Calculated properties

| Crystal | Symmetry | System | lab value | Functional | Cell volume per atom [Å³/atom] |
|---|---|---|---|---|---|
| NdMn₂Si₂ | I4/mmm | - | volume 16.98 Å³/atom (diffraction) | DFT-r2SCAN | 17.8 |
| Y₃InN₄ | Cmmm | - | - | DFT-r2SCAN | 14.2 |
| TiAgInSn | Pmmm | - | - | PET-OMAD-S (machine-learned potential) | 19.0 |
| Ca₂Sc₃N₄ | R3̄m | - | - | DFT-r2SCAN | 14.7 |
| C₈H₁₈O₄S₄ | C2/c | - | - | r²SCAN+rVV10 | 9.8 |
| BeAg2SnTe3S | P1 | - | - | rSCAN | 27.8 |
| MnPtCu2 | P4/mmm | - | - | DFT-PBEsol | 12.9 |
| MgZn₄SeTe₄ | Imm2 | +1.2% [001] uniaxial strain | - | MACE-MPA-0 (machine-learned potential) | 29.6 |